First-principles data

BaBi2Al2O7 in R32 by DFT (r2SCAN) → bulk modulus 57 GPa
Ti2Ga3 in P4/m by DFT (r2SCAN) → volume 15.5 Å³/atom; vs expt.: volume 15.84 Å³/atom (diffraction)